r2SCAN predicts that ordered Hf₀.₇₅Ti₀.₂₅As [P3m1, No. 156] has an electronic density of states at the Fermi level N(E_F) of 0.34 per eV per atom.
r2SCAN predicts that Ba3Te2O9 [P63/mmc] has a net magnetic moment μ of 0.0 μB per atom.
r2SCAN gives Sr₂Ru₂BP₂ [C2/m, No. 12] a maximum ρλ over the transport axes of 121 ×10⁻¹⁶ Ω m².
MS-PBEl predicts that RhPbS [P2₁/c, No. 14] has a theoretical band gap E_g of 0.0 eV.
r2SCAN gives V₃N₂ [R3̄c, No. 167] an average Bader volume of V of 9.9 Å³ and an average Bader volume of N of 9.5 Å³.
Measurements on IrGe (Pnma) find a volume of 15.37 Å³/atom (diffraction). optB88-vdW predicts that IrGe [Pnma] has a volume per atom of 16 Å³ per atom.
r2SCAN predicts that LaY3Rh4 [R-3m] has a single-crystal elastic constant C11 of 140 GPa, a single-crystal elastic constant C12 of 97.7 GPa, a single-crystal elastic constant C13 of 89.6 GPa, a single-crystal elastic constant C33 of 141 GPa, a single-crystal elastic constant C44 of 18.5 GPa and a single-crystal elastic constant C14 of -6.8 GPa.
r2SCAN predicts that MoO(SO₄) [P4/n, No. 85] has a ΔE_f of -1.6 eV atom⁻¹.
r2SCAN predicts that BaAu₅ [P6/mmm, No. 191] has a Δ_SC of 0.28 meV, a superconducting gap spread of 30 %, a λ_L of 46 nm, a coherence length in the superconducting state of 320 nm, an electronic specific heat coefficient γ including electron-phonon enhancement of 12 mJ/(K² mol of formula units) and a spin-summed density of states at the Fermi energy of 0.50 per eV per atom.
r2SCAN gives TbRh2B2C [I4/mmm] a maximum ρλ over the transport axes of 15.3 ×10⁻¹⁶ Ω m².
r2SCAN+rVV10 gives Ba3Si2P4 [C2/c] (at 600 K) a lattice contribution to the thermal conductivity along a within one grain of size 100 nm of 0.61 W/(m K), a b-axis κ_ph within one 100 nm crystallite of 0.55 W/(m K) and a κ_L ∥ c (within one 100 nm grain) of 0.53 W/(m K).
WC gives Cs₂BaCd₂Se₄ [C2/m, No. 12] (remark: doubtful: it includes the strain energy of another functional's geometry) a ΔE_f of -1.2 eV atom⁻¹.
r2SCAN predicts that KCoTiS₃ [P2₁/m, No. 11] has an E above hull of 0.0 meV atom⁻¹, an E_coh of 4.48 eV atom⁻¹ and a density ρ of 3.24 g cm⁻³.
r2SCAN gives Y₄Mg₅Zr [P4/mmm, No. 123] an average partial charge on yttrium by Bader partitioning of 1.01 e, an average partial charge on magnesium by Bader partitioning of -0.44 e and an average partial charge on zirconium by Bader partitioning of -1.67 e.
r2SCAN+rVV10 predicts that Rb₂Y₂SnS₆ [C2/m, No. 12] has an E above hull of 25 meV atom⁻¹, an E_coh of 4.64 eV atom⁻¹, a density ρ of 3.53 g cm⁻³ and an energy of formation including the spin-orbit interaction of -1.703 eV atom⁻¹.
r2SCAN+U gives KUSi₂O₇ [P4/mbm, No. 127] an average partial charge on potassium by Bader partitioning of 0.90 e, an average partial charge on uranium by Bader partitioning of 2.98 e, an average partial charge on silicon by Bader partitioning of 3.34 e and an average partial charge on oxygen by Bader partitioning of -1.51 e.
r2SCAN predicts that CuMn5Se8 [F-43m] has a saturation magnetisation μ_0M_s of 0.78 T and a Fermi-level spin polarization of 100 %.
r2SCAN predicts that NaPa₂UO₈ [F222, No. 22] has a valence band effective density of states N_v at 300 K of 7.6e+20 cm^-3, a ΔE to next VB (same spin) of 1.81 eV and a depth of the opposite-spin valence-band top below the VBM of 1.87 eV.
PBEsol gives Cu2GaBTe4 [I-4] (-1% uniaxial strain along [100]) a lowest optical phonon frequency at Γ (imaginary shown as negative) of 58.89 cm-1.
PET-OMAD-S (machine-learned potential) gives SnGe₅SSe₅ [Pm, No. 6] a volume per atom of 22 Å³ per atom.
r2SCAN predicts that NaLiSrSiO₄ [I4̄, No. 82] has a lattice mismatch strain on Si(001) (best symmetry-preserving match) of 1.8 %, a minimum coincidence cell area A_min on Si(001) (misfit ≤ 2%) of 30 Å², an epitaxial strain on Si(001) (best simple symmetry-preserving lattice match) of 1.8 % and a strain ε at the optimal simple lattice match with Si(001) of 1.8 %.
In the lab, Na2CO3 (C2/m) shows a refractive index of 1.535 (powder). HSE06 predicts that Na2CO3 [C2/m] has an ε_∞ of 2.23, a refractive index of 1.49, a birefringence of 0.141, a reflectivity below the band gap of 0.039 and a high-frequency polarizability α_∞ of 4.69 Å³ per formula unit.
r2SCAN+rVV10 gives LaAlO₃(110) [Pm3̄m] on a HfPdSn(110) [F4̄3m] substrate, lattice match 2 a work of separation per unit area of 2.04 J/m², a minimum interfacial distance of 1.99 angstrom and an interface dipole of -1.50 eV.
PBEsol+DMFT predicts that titanium monoselenide (TiSe) [Pnma, No. 62] (-1.6% [001] uniaxial strain) has a highest long-lived on-site d-electron moment in the paramagnetic (PM) phase of 0.243 Bohr magnetons, a max. d-shell μ_inst of 1.635 Bohr magnetons and a quasiparticle mass enhancement of 1.348.
r2SCAN predicts that calcium selenite (CaSeO₃) [P2₁/c, No. 14] (at 600 kelvin) has a lattice contribution to the thermal conductivity along a within one grain of size 100 nm of 1.1 W/(m K), a b-axis κ_ph within one 100 nm crystallite of 1.8 W/(m K) and a κ_L ∥ c (within one 100 nm grain) of 1.6 W/(m K).
r2SCAN gives the (032) surface of Fe13Si2 [P-1] a WF of 4.7 eV.
r2SCAN+U+rVV10 predicts that MgV8O20 [Pm] has a saturation magnetisation μ_0M_s of 0.066 T and a Fermi-level spin polarization of 100 %.
HSE06 predicts that Ac3FeGa2O9 [P-3m1] has a theoretical band gap E_g of 3.5 eV.
r2SCAN+rVV10 gives NiIrTe4 [P2/m] a reflectance at a wavelength of 450 nm of 49 %, a reflectance at a wavelength of 550 nm of 55 %, a reflectance at a wavelength of 633 nm of 59 % and a reflectance at a wavelength of 650 nm of 59 %.
As measured, unstrained BaSiO3 (P212121) has a static permittivity of 11.1 (polycrystal, 92.4% dense, Hakki-Coleman resonator). PBEsol gives BaSiO3 [R-3m] (-3% uniaxial strain along [1-100]) an ε(0) of 18.
r2SCAN+rVV10 predicts that the (001) surface of vanadium monotelluride (VTe) [P4/nmm, No. 129] (Te-terminated, with 2 V beneath) has a V magnetic moment (topmost sites, within atomic spheres) of 1.75 Bohr magnetons.
r2SCAN with spin–orbit coupling gives Ti₅Co₄In [P4/mmm, No. 123] a magnetocrystalline anisotropy K of -0.24 MJ/m³, a magnetocrystalline anisotropy energy of -0.054 meV per magnetic atom and a net spin magnetization of 0.32 T.